- C9H10NO3S (C2, Z = 4, 293 K, diffraction): unit-cell volume (measured) 982.7 Å³
- K3Sb (P63/mmc, 8 atoms per cell, diffraction): unit-cell volume (measured) 336.2 Å³
- GdFe2 (MgCu2 type (C15), Fd-3m, Z = 8, X-ray diffraction): unit-cell volume (measured) 403.6 Å³
- CrO2 (rutile, P42/mnm, 6 atoms per cell, single crystal, 298 K, X-ray diffraction): unit-cell volume (measured) 57.06 Å³
- Gd3Al5O12 (Ia-3d, Z = 8, 295 K, powder X-ray diffraction): unit-cell volume (measured) 1776 Å³
- AgCON (R-3, hexagonal axes, Z = 18, diffraction): unit-cell volume (measured) 1172 Å³
- C7H12N3Rb (P-1, 46 atoms per cell, 150 K, diffraction): unit-cell volume (measured) 427.6 Å³
- Nd2Hf2O7 (Fd-3m, Z = 8, polycrystal, 295 K, synchrotron X-ray diffraction): unit-cell volume (measured) 1206 Å³
- Ta4AlC3 (β, 413 MAX phase, P63/mmc, 16 atoms per cell): unit-cell volume (measured) 196.1 Å³
- K2EuPWO8 (Ibca, Z = 8, 293 K, diffraction): unit-cell volume (measured) 1696 Å³
- V2CoO6 (P-1, 27 atoms per cell, diffraction): unit-cell volume (measured) 298.1 Å³
- LuCoC2 (Amm2, 8 atoms per cell, 295 K, powder X-ray diffraction): unit-cell volume (measured) 91.95 Å³
- LaN (NaCl type, Fm-3m, 8 atoms per cell): unit-cell volume (measured) 148.9 Å³
- Sr11InSb9 (Iba2, 84 atoms per cell, 120 K, diffraction): unit-cell volume (measured) 2840 Å³
- KAgC2S2N2 (Pbca, Z = 8, 293 K, diffraction): unit-cell volume (measured) 1311 Å³
- Ir2P (cubic, Fm-3m, 12 atoms per cell): unit-cell volume (measured) 170.6 Å³